Within HSE06, marcasite-type OsP<sub>2</sub> in No. 58 is found to have an a of 5.078 angstrom, a unit-cell parameter b of 5.887 angstrom and a lattice parameter c of 2.912 angstrom. Experiment gives it a = 5.084, b = 5.874, c = 2.904 Å (single crystal, 120 K, single-crystal X-ray diffraction, on the paper's own axes).

Within r2SCAN, NdAgAs<sub>2</sub> in No. 129 is found to have an avg. Im ε<sub>inter</sub> for λ from 800 to 2500 nm of 12.

Within r2SCAN, Pb<sub>2</sub>(BO<sub>3</sub>)F in No. 176 is found to have a B/G of 1.74, a longitudinal sound velocity v<sub>L</sub> of 2.84 km s⁻¹, a shear sound velocity of 1.62 km s⁻¹, an average sound velocity of 1.80 km s⁻¹, a Debye temperature T<sub>D</sub> of 213 K and a minimum lattice thermal conductivity of 0.53 W m⁻¹ K⁻¹.

YMgSb in No. 139 was studied in r2SCAN+rVV10, where its net magnetization equals 0.00 μB per atom.

Within r2SCAN+rVV10, CuAlSn<sub>2</sub>O<sub>6</sub> in No. 12 is found to have an E<sub>form</sub> of -2.05 eV per atom.

C15H16ClCuN3O2 in P-1 was studied in r2SCAN+rVV10, where its net magnetization equals 0.03 μB per atom.

Within r2SCAN, ruarsite (RuAsS) is found to have a vibrational free energy at 50 K of 48 meV/atom, a vibrational free energy at 100 K of 47 meV/atom, a vibrational free energy at 200 K of 37 meV/atom, a vibrational free energy at 298 K of 17 meV/atom, a vibrational free energy at 600 K of -82 meV/atom and a vibrational free energy at 1000 K of -272 meV/atom.

Within DD-RSH-CAM, a Ge-on-As antisite (Ge<sub>As</sub>) in chalcopyrite MgGeAs<sub>2</sub> is found to have a (0/+1) thermodynamic transition level above the valence band edge of 0.11 eV, a (0/+1) thermodynamic transition level below the conduction band edge of 1.61 eV, a (-1/0) thermodynamic transition level above the valence band edge of 0.77 eV and a (-1/0) thermodynamic transition level below the conduction band edge of 0.95 eV.

NiO in P63/mmc was studied in r2SCAN+U, where its bulk modulus K equals 211 GPa. Experimentally, NiO (Fm-3m) has a bulk modulus of 185 GPa (from the lattice parameter under pressure).

BaCo(PO<sub>4</sub>)<sub>2</sub> in No. 148 was studied in r2SCAN+U, where its O 2p orbital occupancy per atom equals 5.0 and its mean energy of the filled oxygen 2p states measured from the valence band edge equals -2.74 eV.

Within r2SCAN, V<sub>3</sub>Rh<sub>2</sub>Pt in No. 74 is found to have a 3d-projected local density of states at the Fermi level per eV per vanadium atom of 1.12, a 4d-projected local density of states at the Fermi level per eV per rhodium atom of 0.32 and a 5d-projected local density of states at the Fermi level per eV per platinum atom of 0.21.

A missing O atom (v<sub>O</sub>) in Sr<sub>2</sub>P<sub>6</sub>O<sub>17</sub> in No. 4 (at (0.46, 0.52, 0.56), Wyckoff 2a) was studied in r2SCAN with HSE06 band edges (remark: further charges may be stable), where its (0/+2) thermodynamic transition level above the valence band edge equals 2.61 eV and its (0/+2) thermodynamic transition level below the conduction band edge equals 4.88 eV.

Within r2SCAN, Y<sub>3</sub>Pd<sub>2</sub>Ga<sub>3</sub>Ge in No. 189 is found to have an elastic stiffness C11 of 162 GPa, an elastic stiffness C12 of 65.9 GPa, an elastic stiffness C13 of 60.9 GPa, an elastic stiffness C33 of 138 GPa and an elastic stiffness C44 of 45.3 GPa.

Within PBEsol, In2Ge2S7 in Fd-3m is found to have a lowest optical phonon frequency at Γ (imaginary shown as negative) of -77.15 cm^-1.

Within HSE06, I2O5 in P21/c is found to have an electronic dielectric constant of 4.32, a refractive index of 2.08, a birefringence magnitude of 0.367, an electronic zero-frequency reflectivity R(0) of 0.123 and an electronic part of the polarisability (α<sub>el</sub>) of 13.8 Å³ per formula unit.

A neutral Sb-on-Bi antisite (Sb<sub>Bi</sub>) in Na<sub>2</sub>BiSbTe<sub>4</sub> in No. 10 (32 atoms per supercell, pure elements as reference) was studied in optB86b-vdW (remark: doubtful: it includes the strain energy of another functional's geometry), where its formation energy equals 0.34 eV.

Within r2SCAN+rVV10 with HSE06 band edges, Mg incorporated on the Sc sublattice (Mg<sub>Sc</sub>) in Sc<sub>3</sub>In<sub>3</sub>ZrSe<sub>8</sub> in No. 166 (under the most favorable growth conditions for the defect) is found to have a formation energy at the VBM for charge state 0 of 0.23 eV and a formation energy at the VBM for charge state -1 of 0.23 eV.

Within DD-RSH-CAM, K incorporated on the Ba sublattice (K<sub>Ba</sub>) in Ba<sub>3</sub>Al<sub>4</sub>O<sub>9</sub> in No. 2 (2i site at (0.3, 0.22, 0.46)) (remark: further charges may be stable) is found to have a (-1/0) thermodynamic transition level above the valence band edge of 2.73 eV and a (-1/0) thermodynamic transition level below the conduction band edge of 4.74 eV.

Within r2SCAN, ZnBe3Te4 in I-42m (temperature: 300) is found to have a max. principal κ<sub>L</sub> (300 K, BTE, r2SCAN) of 22.23 W m⁻¹ K⁻¹, a Tr(κ<sub>L</sub>)/3 of the isotopically pure material at 300 K (BTE, r2SCAN functional) of 24.10 W m⁻¹ K⁻¹, a Γ<sub>4ph</sub>/Γ<sub>total</sub> of heat-carrying phonons (r2SCAN, 300 K) of 7.1 %, a mean free path above which phonons carry half of the heat at 300 K (Boltzmann transport, r²SCAN) of 151.0 nm, a lattice thermal conductivity along the a axis at 300 K from the Boltzmann transport equation with r2SCAN of 22.23 W m⁻¹ K⁻¹ and a lattice thermal conductivity along the b axis at 300 K (BTE, r2SCAN) of 22.23 W m⁻¹ K⁻¹.

Hf<sub>2</sub>NiPdSn<sub>2</sub> in No. 6 was studied in r2SCAN shifted to the HSE06 gap, where its refractive index at 20° from [001] at a wavelength of 589 nm equals 4.58, its principal refractive index at 589 nm (10° from a) equals 4.57 and its b-axis refractive index at 589 nm equals 4.62.

CsPbSb in No. 160 was studied in r2SCAN, where its calculated energy band gap equals 0.45 eV.

Within r2SCAN, CuAg<sub>5</sub>Ga<sub>4</sub> in No. 12 is found to have a 3d-projected local density of states at the Fermi level per eV per copper atom of 0.080, a 4d-projected local density of states at the Fermi level per eV per silver atom of 0.047, a 4s-projected local density of states at the Fermi level per eV per gallium atom of 0.097 and a 4p-projected local density of states at the Fermi level per eV per gallium atom of 0.32.

SbICl<sub>6</sub> in No. 2 was studied in r2SCAN+rVV10, where its energy above the convex hull equals 38 meV/atom, its cohesive energy per atom equals 2.23 eV per atom, its calculated density equals 3.03 g/cc and its spin-orbit-corrected formation energy per atom equals -0.715 eV per atom.

Within r2SCAN+rVV10 and r2SCAN, ErAgTe<sub>2</sub> in No. 113 is found to have a piezoelectric stress coefficient e<sub>33</sub> maximized over crystal orientation of 0.30 C/m², a maximum longitudinal piezoelectric coefficient d<sub>33</sub>* of 4.0 pC/N, a largest piezoelectric shear constant d of 13.8 pC/N, a magnitude of the piezoelectric charge constant under hydrostatic pressure of 0.0 pC/N, a longitudinal piezoelectric g constant maximised over direction of 25.4 mV m/N and a max. thickness-mode k² of 0.6 %.

Within PET-MAD-S 1.6 (machine-learned potential), Ga<sub>3</sub>BP<sub>4</sub> in No. 38 is found to have an aggregate compressional wave velocity V<sub>P</sub> of 6.386 km s⁻¹, a transverse wave speed c<sub>T</sub> in a polycrystalline solid of 3.597 km s⁻¹ and an elastic-constant Debye temperature T<sub>D</sub> of 447.6 K.

Within r2SCAN with HSE06 band edges, a missing Y atom (v<sub>Y</sub>) in Y<sub>3</sub>CuSiS<sub>7</sub> in No. 173 (remark: further charges may be stable) is found to have a (+1/+3) thermodynamic transition level above the valence band edge of 0.11 eV, a (+1/+3) thermodynamic transition level below the conduction band edge of 2.64 eV, a (-3/-2) thermodynamic transition level above the valence band edge of 1.35 eV and a (-3/-2) thermodynamic transition level below the conduction band edge of 1.40 eV.

Within r2SCAN with spin–orbit coupling, Co<sub>6</sub>AlGe in No. 123 is found to have a μ₀M_spin of 1.17 T.

Within PET-OMAD-S (machine-learned potential), In2Se3S2 in Cm is found to have a lowest optical phonon frequency at Γ (imaginary shown as negative) of 57.06 cm^-1.

Within r2SCAN, Ca<sub>3</sub>V<sub>2</sub>O<sub>8</sub> in No. 70 is found to have a volume of 13.6 Å3/atom.

Within PET-OMAD-S+D3(BJ) (machine-learned potential), a neutral S interstitial in Sb6S2Te7 in P-1 (30-atom cell, from the pure elements) is found to have a formation energy of 0.91 eV.

Ag2MnZrSe4 in Fmm2 was studied in optPBE-vdW, where its E<sub>form</sub> equals -0.56 eV per atom.

Within r2SCAN, CrNi9Zn2 in P4/mmm is found to have an elastic stiffness C11 of 267 GPa, an elastic stiffness C12 of 158 GPa, an elastic stiffness C13 of 158 GPa, an elastic stiffness C33 of 265 GPa, an elastic stiffness C44 of 136 GPa and an elastic stiffness C66 of 137 GPa.